time-dependent LDA run on Cl₆K₂S in Fm3̄m, No. 225 finished: position of the main maximum of −Im(1/ε) in TD-DFT = 23.9 eV
r²SCAN run on Cl₄Cu₂Zn in Fd3̄m, No. 227 finished: volume per atom = 19.3 A^3/atom
GGA-PBEsol run on PtRh₃ in P6̄m2, No. 187 (remark: without LO-TO splitting) finished: highest-frequency Γ mode without LO–TO splitting = 244 cm⁻¹
r²SCAN run on ScP2 in Pnma finished: volume per atom = 16.4 A^3/atom
GGA-PBE run on KLuSe₂ in R3̄m, No. 166 finished: mass per unit volume = 5.43 g/cm³, energy above the convex hull of competing phases = -162 meV/atom, cohesive energy of the solid = 4.28 eV/atom
r²SCAN run on Al₄CoHfIn in P4/mmm, No. 123 finished: mass per unit volume = 6.54 g/cm³, energy above the convex hull of competing phases = 65 meV/atom, cohesive energy of the solid = 4.32 eV/atom, density of states at the Fermi level = 0.31 per eV per atom
r2SCAN+rVV10 run on ClRb in Pm3̄m, No. 221 finished: volume per atom = 29.3 A^3/atom [expt.: ClRb (Fm-3m): volume 35.60 Å³/atom (diffraction)]
HSE06 run on Br₂LiSc in P6₃/mmc, No. 194 finished: theoretical min. direct gap = 1.18 eV